First-principles data

formula  space group  case  theory  remark  result  observed
Sc3SnSe2  Immm  119Sn Mössbauer spectrum  r²SCAN  -  isomeric shift of Sn referred to CaSnO3 or SnO2 1.91 mm/s; Mössbauer quadrupole splitting of tin -0.23 mm/s; electric field gradient Vzz at Sn 2.56 ×10²¹ V/m²; (Vxx − Vyy)/Vzz at the Sn site 0.70  -
BaS2SeV  Amm2  -  r²SCAN  -  magnetic moment per atom 0.20 μB per atom  -
SbSrZr  P4/nmm  -  r2SCAN+rVV10  metallic, and in good metals electrons carry most of the heat  bulk/shear modulus ratio 1.67; speed of longitudinal sound waves 4.18 km/s; transverse acoustic velocity 2.41 km/s; average elastic wave velocity vm 2.68 km/s; Debye temp. 259 K; κL,min 0.53 W m⁻¹ K⁻¹  -
In2RuY8  C2/m  -  r²SCAN  -  electric field gradient Vzz at Ru -11.6 ×10²¹ V/m²; (Vxx − Vyy)/Vzz at the Ru site 0.47; Ru quadrupolar coupling magnitude 129 MHz; highest NQR transition frequency for Ru 37.1 MHz; electric field gradient Vzz at In -4.94 ×10²¹ V/m²; (Vxx − Vyy)/Vzz at the In site 0.63  -
CNVZr  R-3m  -  vdW-DF-cx  doubtful: it includes the strain energy of another functional's geometry  formation energy -1.11 eV/atom  -
Mo2S3Se  P3m1  -  G0W0 from r2SCAN  -  fast impact-ionisation onset E_onset (electrons, G0W0) 4.78 eV; calculated Eg (G0W0, as used in the ionization rates) 1.11 eV; onset energy of fast impact ionization for holes (G0W0) 4.2 eV; one-shot GW lifetime of electrons 15 eV above the bottom of the conduction band 0.49 fs  Mo2S3Se (alloy, P63/mmc): optical gap = 1.79 eV (1 layer, photoluminescence)
AlInS3  Cmc21  temp. 600 K  r2SCAN+rVV10  -  median vg (heat carriers, highest-κ direction) 2.2 km/s; median τph (heat carriers, highest-κ direction) 9.8 ps  -
MnPtO4  P-1  -  vdW-DF-cx  -  cell volume per atom 11.0 Å³ per atom  -